Calculated properties

## aluminum tetraoxycarbide (Cmc2_1), n-type carriers
HSE06+SOC results
max. power factor/τ (T = 600 K): 7.2 ×10¹⁰ W/(m K² s)
max. power factor/τ (T = 900 K): 13 ×10¹⁰ W/(m K² s)

## Zr4Si3GeTe2Se2 (Fmm2)
MACE-MPA-0 (machine-learned potential) results
remark: doubtful: it relaxed to a cell whose proportions differ from the given one's by over 8%
transverse wave speed cT in a polycrystalline solid: 3.295 km s⁻¹
elastic Debye temperature θD: 399.2 K

## BeCdGe2As4 (I-4)
r2SCAN shifted to the HSE06 gap results
computed absorption onset energy minus bandgap: 0.21 eV
direct absorption onset at α = 10 μm⁻¹: 1.92 eV
direct-transition absorption coefficient α(589 nm): 21 per μm
limiting efficiency of a 0.5-micrometre-thick solar cell based on the direct absorption spectrum: 26.3 %

## BaIrIn4(001) surface (Pmma), terminated by Ba over 2 In
r²SCAN results
directionally averaged tensile surface stress: 0.9 N/m

## Rb2SrMgBi2 (Pmc2_1)
r2SCAN+rVV10 results
NN Mg–Bi separation: 3.01 angstrom
NN Sr–Bi separation: 3.40 angstrom
NN Rb–Bi separation: 3.54 angstrom

## AlCr2TiN4 (P3m1)
r²SCAN results
remark: the magnetic order is undecided
maximum magnetic moment on an individual atom: 2.50 Bohr magnetons
magnetic energy difference ΔE = E_other − EFM (lowest-energy other order): -52 meV per magnetic atom

## EuIr2Ge2 (Fmmm)
MACE-MPA-0 (machine-learned potential) results
atomic volume: 18.9 Å³ per atom

## Sc4Ni2RhGa (R-3m)
r²SCAN results
Sc 3d orbital occupancy per atom: 1.9
mean energy of the filled scandium 3d states measured from the Fermi level: -2.19 eV
Ni 3d orbital occupancy per atom: 8.9
mean energy of the filled nickel 3d states measured from the Fermi level: -1.98 eV
Rh 4d orbital occupancy per atom: 8.4
mean energy of the filled rhodium 4d states measured from the Fermi level: -2.93 eV

## La2Cu3Au (Fmmm)
r²SCAN results
worst-axis ρ0λ: 18.3 ×10⁻¹⁶ Ω m²

## BaTiOF4(010) surface (Pbcm), terminated by 3 F over Ba
r²SCAN results
directionally averaged tensile surface stress: 0.8 N/m

## Mo(110) on Ti2N(111) (anti-rutile structure)
r2SCAN+rVV10 results
work of separation (WoS): 3.74 J m⁻²
min(W_sep, 2γ_metal): 3.74 J m⁻²
wetting angle: 84 degrees
metal–substrate distance: 2.12 angstrom

## SnBr4 (C2/c), at 8 GPa
r2SCAN+D3(BJ) results
atomic volume: 26.0 Å³ per atom
experiment: SnBr4 (P21/c) at ambient pressure: volume = 38.96 Å³/atom (diffraction)

## Im-3m Mo(110) on Cmcm ScGe(111)
r2SCAN+rVV10 results
work of interfacial separation: 4.06 J m⁻²
shortest distance across the interface: 2.60 angstrom
work function difference (Mo minus ScGe): 0.497 eV

## Y4PdAg3 (Pmm2)
r²SCAN results
ΔHf: -0.46 eV/atom

## KGdNiO3 (Cmcm)
r2SCAN+U results
Bader volume averaged over K sites: 21.0 Å³
Bader volume averaged over Gd sites: 14.8 Å³
Bader volume averaged over Ni sites: 11.3 Å³
Bader volume averaged over O sites: 17.4 Å³

## IrSCl (P3m1)
r2SCAN+rVV10 results
Bader volume averaged over Ir sites: 15.7 Å³
Bader volume averaged over S sites: 20.2 Å³
Bader volume averaged over Cl sites: 22.4 Å³